DFT results

Q: What does r2SCAN meta-GGA give for ordered Sr₀.₅Ca₀.₅AuIn₂ [#38]?
A: The atomic volume is 25 A^3/atom.

Q: What does r2SCAN meta-GGA give for PdMgBa [#62]?
A: The atomic volume is 28 A^3/atom.

Q: What does r2SCAN+D3(BJ) give for TiHf₂S₆ [#164] (under biaxial strain of +1% in the (0001) plane)?
A: The atomic volume is 22 A^3/atom.

Task: estimate the r2SCAN+rVV10 result for C₂₀H₁₁Cl₂F₃N₄ [#2].
Answer: atomic volume 12 A^3/atom

Task: estimate the r2SCAN meta-GGA result for Ni3In2S2 [R-3m].
Answer: atomic volume 16 A^3/atom

Q: What does TM give for AlAgGeS₄ [#82]?
A: The atomic volume is 21 A^3/atom.

Task: estimate the r2SCAN meta-GGA result for BaHf4(PO4)6 [R-3].
Answer: atomic volume 15 A^3/atom

Q: What does r2SCAN meta-GGA give for GaLi₃K₂O₄ [#14]?
A: The atomic volume is 12 A^3/atom.

Task: estimate the r2SCAN+rVV10 result for CoMnAsF [#99].
Answer: atomic volume 14 A^3/atom

Task: estimate the r2SCAN meta-GGA result for Tl4BiPa3O12 [Im-3m].
Answer: atomic volume 16 A^3/atom

Task: estimate the HSE06 hybrid DFT result for Ru₈W [#139].
Answer: atomic volume 14 A^3/atom

Task: estimate the r2SCAN meta-GGA result for Ni₂AlCu₃ [#156].
Answer: atomic volume 12 A^3/atom

Task: estimate the r2SCAN0+SOC result for GaHg₂NaS₄ [#121].
Answer: atomic volume 24 A^3/atom

Task: estimate the PET-OMat-S+D3(BJ) (machine-learned potential) result for 1T-PtS2 [P-3m1] (at 6 GPa).
Answer: atomic volume 16 A^3/atom
Measurements on PtS2 (P-3m1) at ambient pressure find a volume of 18.26 Å³/atom (diffraction).

Q: What does PET-OMAD-S (machine-learned potential) give for ordered Sn₀.₅Ge₀.₅Se₀.₁₂₅S₀.₁₂₅Te₀.₇₅ [#6]?
A: The atomic volume is 27 A^3/atom.

Q: What does r2SCAN meta-GGA give for RuTi₂Si₂ [#127]?
A: The atomic volume is 15 A^3/atom.

Q: What does r2SCAN meta-GGA give for Mg4PdAg [P4/mmm]?
A: The atomic volume is 18 A^3/atom.

Task: estimate the r2SCAN meta-GGA result for InCuIrY [#216].
Answer: atomic volume 18 A^3/atom

Q: What does GGA-PBEsol give for CuCa₂LiO₄ [#123]?
A: The atomic volume is 11 A^3/atom.

Task: estimate the r2SCAN+rVV10 result for VCuRb₂Te₄ [#70].
Answer: atomic volume 34 A^3/atom

Q: What does r2SCAN meta-GGA give for BeY₂Si₂ [#25]?
A: The atomic volume is 19 A^3/atom.

Q: What does r2SCAN meta-GGA give for ZrLiAs [#129]?
A: The atomic volume is 17 A^3/atom.

Task: estimate the r2SCAN meta-GGA result for CuTa₂P₆O₂₁ [#14].
Answer: atomic volume 13 A^3/atom

Task: estimate the PET-MAD-S 1.6 (machine-learned potential) result for Ga₂LiSc [#166].
Answer: atomic volume 18 A^3/atom